Compound	Symmetry	Case	Functional	Remark	Result	lab value
tetragonal Sc4Co3Pd	P4/mmm, tetragonal	-	r²SCAN	-	absolute value of the nuclear quadrupole coupling constant of palladium 14.6 MHz; highest Pd NQR frequency 4.38 MHz	-
rhombohedral Na4Sc3RuO8	R-3m, rhombohedral	-	HSE06	-	calculated E_gap 2.1 eV	-
hexagonal dysprosium manganite	P63cm, hexagonal	-	r2SCAN+U	-	shear modulus μ 77.7 GPa; Young's modulus 202 GPa; ν 0.30; density 7.10 g/cm³; bulk modulus of elasticity 166 GPa; universal anisotropy factor AU 0.39	DyMnO3 (orthorhombic perovskite, Pnma): bulk modulus = 170 GPa (300 K, synchrotron powder XRD in diamond anvil cell)
Y5Sn3	P63/mcm	-	r²SCAN	-	enthalpy of formation -0.9 eV per atom	formation enthalpy = -582.4 kJ/mol, or -0.7545 eV/atom (calorimetry)
MgZnS2	Pmc21	-	HSE06	-	calculated direct gap Eg^dir 3.89 eV; calculated Eg (with SOC) 3.87 eV	-
monoclinic scandium oxyfluoride	P21/c, monoclinic	holes	r2SCAN with spin–orbit coupling	-	300 K Seebeck coefficient when doped to 1e+18 carriers per cubic centimeter 769 uV/K; 300 K Seebeck coefficient when doped to 1e+19 carriers per cubic centimeter 571 uV/K; 300 K Seebeck coefficient when doped to 1e+20 carriers per cubic centimeter 373 uV/K; 300 K Seebeck coefficient when doped to 1e+21 carriers per cubic centimeter 179 uV/K	-
monoclinic Sr3GaBi	C2/m, monoclinic	-	r2SCAN+rVV10	-	mean Bader basin volume V_Bader of Sr 26.7 Å^3; mean Bader basin volume V_Bader of Ga 44.4 Å^3; mean Bader basin volume V_Bader of Bi 60.5 Å^3	-
monoclinic FrCdSbTe3	P21/m, monoclinic	-	r2SCAN+rVV10	-	occupied Te 5s band centre relative to the VBM -10.49 eV; Te 5p electron count per atom (filled states) 4.7; occupied Te 5p band centre relative to the VBM -1.81 eV	-
triclinic C6N3S2F8	P-1, triclinic	-	r2SCAN+rVV10	-	F 2p electron count per atom (filled states) 5.1; occupied F 2p band centre relative to the VBM -7.53 eV	-
MoPt2-type WPt2	-	at 4 GPa	EAM (force field)	-	lowest q = 0 optical phonon frequency ν_opt (minus sign if imaginary) 71.52 1/cm	-
tetragonal LiCd2InS4	I-42m, tetragonal	-	r2SCAN shifted to the HSE06 gap	-	calculated E_onset − Eg 0.02 eV; lowest photon energy with direct absorption coefficient α_dir ≥ 10 μm⁻¹ 3.67 eV; direct-transition absorption coefficient α(589 nm) 0.00 per μm; ideal solar cell efficiency η (thickness L = 0.5 μm, direct absorption) 8.1 %	-
orthorhombic CaPd6Ag6	Immm, orthorhombic	-	r²SCAN	-	principal component of the electric field gradient at the calcium site 0.44 ×10²¹ V/m²; EFG asymmetry (Ca) 0.96; absolute value of the nuclear quadrupole coupling constant of calcium 0.437 MHz; highest Ca NQR frequency 0.084 MHz	-
triclinic C12H32O22Yb2	P-1, triclinic	-	HSE06	-	calculated direct gap Eg^dir 4.90 eV	-
orthorhombic scandium tungstate	-	substitutional Cl on the O site, site 8d at 0.17 0.36 0.2	HSE06	-	(+/0) defect level above the top of the valence band 4.15 eV; (+/0) defect level below the bottom of the conduction band 1.60 eV; (0/-) defect level above the top of the valence band 5.36 eV; (0/-) defect level below the bottom of the conduction band 0.39 eV	-
tetragonal CeZr2GeO8	I-42m, tetragonal	-	r²SCAN	-	principal component of the electric field gradient at the germanium site 1.92 ×10²¹ V/m²; EFG asymmetry (Ge) 0.00; absolute value of the nuclear quadrupole coupling constant of germanium 9.08 MHz; highest Ge NQR frequency 1.51 MHz	-
monoclinic ordered Mg0.75Zn0.25SiO3	C2, monoclinic	-	GGA-PBEsol	-	K0 105 GPa	-
cubic Pb2ScTaO6	Fm-3m	-	GGA-PBEsol	-	direction-averaged hole mass mh (harmonic mean) 0.459 m0	-
ScZn2Sn	P4/mmm	-	r²SCAN	-	K0 83 GPa	-
cubic iron(II) aluminate	Fd-3m, cubic	neutral O vacancy, O-rich	r²SCAN	-	E_form 6.4 eV	-
tetragonal Co5Zn2AlB2	P4/mbm, tetragonal	-	r²SCAN	-	ratio of absorption cross-section to particle volume for a small sphere suspended in water at wavelengths of 400 to 700 nm 20 μm²/μm³; ratio of absorption cross-section to particle volume for a small sphere suspended in water at wavelengths of 700 to 1350 nm 6.3 μm²/μm³	-
BaAl2ZrO6	C2/c	-	r²SCAN	-	density 4.64 g/cm³; E_compound − E_competing phases 32 meV per atom; atomisation energy per atom 6.62 eV per atom	-
orthorhombic strontium indium sulfide	Fddd, orthorhombic	S vacancy, site 32h at 0.0 0.09 0.5, in the growth that favours it most	r2SCAN+rVV10 with HSE06 band edges	further charges may be stable	charge-state +2 formation energy (EF at the VB maximum) -1.70 eV; charge-state +1 formation energy (EF at the VB maximum) 0.15 eV; charge-state 0 formation energy (EF at the VB maximum) 1.34 eV; charge-state -1 formation energy (EF at the VB maximum) 4.31 eV; charge-state -2 formation energy (EF at the VB maximum) 7.58 eV	-
YCrNpO6	P-31c	-	r²SCAN	-	in-plane electron effective mass m*ab 5.6 m0; electron effective mass me* along the c direction 15 m0	-
tetragonal PdZn3	I4/mmm, tetragonal	-	r²SCAN	-	Pd 4d projected DOS at the Fermi level (states/eV per Pd atom) 0.16; Zn 3d projected DOS at the Fermi level (states/eV per Zn atom) 0.006	-
MoS2/BiOI heterobilayer	-	-	r2SCAN+rVV10 with HSE06 band edges	-	ΔEc (top layer relative to the bottom layer) 0.616 eV	-
monoclinic Rh2IrS6	C2/m, monoclinic	-	r²SCAN	-	450 nm reflectance 50 %; 550 nm reflectance 48 %; 633 nm reflectance 44 %; 650 nm reflectance 43 %	-
triclinic In4Sn3O12	P1, triclinic	substitutional Zr on the In site, site 1a at 0 0 0, in the growth that favours it most	r2SCAN with HSE06 band edges	further charges may be stable; Its formation energy is below zero at every Fermi level, so either the crystal takes up this defect in bulk, or a competing phase that would limit it isn't listed	formation energy with the Fermi level at midgap -1.83 eV	-
rhombohedral Ra2BiTaO6	R-3, rhombohedral	-	r²SCAN	-	enthalpy of formation -2.7 eV per atom	-
Ir3Zn	Imm2	193Ir Mössbauer spectrum	r²SCAN	-	average isomer shift relative to Ir metal 0.01 mm/s	-
orthorhombic Sc3Sb2Se	Immm, orthorhombic	-	anisotropic Eliashberg theory in r2SCAN	-	Tc (anisotropic Eliashberg, r2SCAN) 0.0 K	-
Ba2ScAg3Sb4	P-4m2	-	r2SCAN+rVV10	-	μ_Sc 0.23 μB	-
rhombohedral Ir3Zn2Ga2	R-3m, rhombohedral	-	r²SCAN	-	absolute value of the nuclear quadrupole coupling constant of gallium 32.8 MHz; highest Ga NQR frequency 16.4 MHz	-